We ran DFT-r2SCAN on Sc3CBi (space group Pm-3m, No. 221) and found that its density is 6.21 g/cm³ and its states at Fermi level is 0.64 per eV per atom.
When lithium hydride (space group Fm-3m, No. 225) is calculated with GW (G0W0 from PBE), the calculated smallest direct gap is 4.828 eV.
When GaZn2LiO4 (space group Cmc21, No. 36) is calculated with DFT-r2SCAN, the magnetic moment is 0.00 μB per atom.
When Co3Fe3AsP2 (space group Imm2, No. 44) is calculated with DFT-r2SCAN, the density is 6.82 g/cm³, the energy above competing phases is 129 meV/atom, the cohesive energy is 4.44 eV/atom and the states at Fermi level is 0.24 per eV per atom.
When V3Mn3O8 (space group C2/m, No. 12) is calculated with DFT-r2SCAN, the formation energy is -2.38 eV per atom.
We ran phonons alone in PBEsol, at 300 K on Al4Ni2Li (space group P4/mmm, No. 123) and found that its mean free path of electrons at 300 K is 15.5 nm.
We ran r²SCAN+U on quadruple perovskite Mn7BiO12 (space group Cm, No. 8) and found that its largest atomic moment is 3.47 μB, its magnetisation is 1.55 T, its size of the spin polarisation at Fermi level is 100 % and its lead of parallel spins over the best other order is 19 meV per magnetic atom.
When SnThS (space group I4/mmm, No. 139) is calculated with DFT-r2SCAN, the magnetic moment is 0.00 μB per atom.
When alpha-sodium antimony disulfide is calculated with G0W0 from r²SCAN, before the exciton, the calculated band gap by G0W0, before the exciton is 1.80 eV.
When a two-dimensional structure of platinum diselenide is calculated with DFT (LDA), the calculated smallest direct gap is 1.573 eV.
When Al3CuAg (space group P3m1, No. 156) is calculated with DFT-PBEsol (remark: without LO-TO splitting), the highest zone-center phonon is 336 cm⁻¹.
We ran DFT-PBE on TiY3N4 (space group Pm-3m, No. 221) and found that its bulk modulus is 176 GPa.
When GdSeF (space group P4/nmm) is calculated with DFT-r2SCAN, the calculated band gap is 1.45 eV.
We ran PET-OMat-S (machine-learned potential) on HfRuPdSi2 (space group I-4m2) and found that its lowest optical phonon at the zone centre (negative if imaginary) is 78.62 cm⁻¹.
When TiMnI4 (space group R-3m, No. 166) is calculated with r²SCAN+U+rVV10, the magnetic moment is 0.00 μB per atom.
We ran DFT-r2SCAN on Zr5Si3C (space group P63/mcm, No. 193) and found that its magnetic moment is 0.00 μB per atom.
When Bi6NdLi (space group Fm-3m, No. 225) is calculated with DFT-r2SCAN, the density is 9.75 g/cm³, the energy above competing phases is 130 meV/atom and the states at Fermi level is 0.54 per eV per atom.
When a (10-11)-oriented Ba2Sb surface (space group P63/mmc, No. 194) is calculated with r²SCAN+rVV10, the work function is 2.47 eV.
When rutile-type ruthenium dioxide (+1% uniaxial strain along [110]) is calculated with DFT-PBE, the density of states within about 0.2 eV of the Fermi level is 0.616 states/eV per atom, the energy relative to the unstrained cell is 1.234 meV/atom and the uniaxial stress, positive in tension is 4.026 GPa.
When YCrN2 (space group R-3m) is calculated with DFT-r2SCAN, the largest atomic moment is 2.42 μB, the magnetisation is 0.00 T and the lead of parallel spins over the best other order is -83 meV per magnetic atom.
When ZnPb4F10 (space group Fmm2, No. 42) is calculated with DFT-r2SCAN, the density is 7.72 g/cm³, the energy above competing phases is 12 meV/atom and the cohesive energy is 3.99 eV/atom.
When CuLi2N (space group P-3m1, No. 164) is calculated with r²SCAN+rVV10, the density is 3.60 g/cm³, the energy above competing phases is 28 meV/atom and the cohesive energy is 3.39 eV/atom.
When AuCsO2 (space group Pnma, No. 62) is calculated with r²SCAN+rVV10, the density is 6.18 g/cm³ and the cohesive energy is 3.44 eV/atom.
We ran DFT-PBEsol on Cd2AgAu (space group Fm-3m, No. 225) and found that its elastic constant C44 is 56.35 GPa and its Poisson's ratio (Hill average) is 0.420.
We ran r²SCAN+rVV10 on Ga5Ge3Te4 (space group Pmn21, No. 31) and found that its density is 5.43 g/cm³, its energy above competing phases is 35 meV/atom, its cohesive energy is 3.36 eV/atom and its states at Fermi level is 0.23 per eV per atom.
Experimentally, SnHPO3 (Cc) has a volume of 14.62 Å³/atom (295 K, diffraction). We ran r²SCAN+rVV10 on SnHPO3 (space group Cc) and found that its volume is 14.0 Å³ per atom.
We ran DFT-PBEsol on Na3As-type sodium antimonide (-2% biaxial strain in the (0001) plane) (remark: without LO-TO splitting) and found that its highest zone-center phonon is 203 cm⁻¹.
When SnAgLa (space group P63mc, No. 186) is calculated with DFT-r2SCAN, the magnetic moment is 0.00 μB per atom.
When Pd7Ca4Ge6 (space group I4/mmm, No. 139) is calculated with DFT-r2SCAN, the volume is 19.2 Å³ per atom.
We ran r²SCAN+rVV10 on CdBi4Te7 (space group P-3m1, No. 164) and found that its static dielectric constant is 64.8.
When Al4CuTi (space group I4/mmm, No. 139) is calculated with EAM (force field), the lowest optical phonon at the zone centre (negative if imaginary) is -115.9 cm⁻¹.
We ran VASP (PBEsol with hybrid band edges) on MoS2, doped with 10^20 cm⁻³ Ta, grown at 1100 °C with anion share 1 and found that its log10 of the holes per cm³ is 18.80, its acceptor level is 0.190 eV, its log10 of the solubility per cm³ is 20.47 and its supersaturation is -0.310 eV.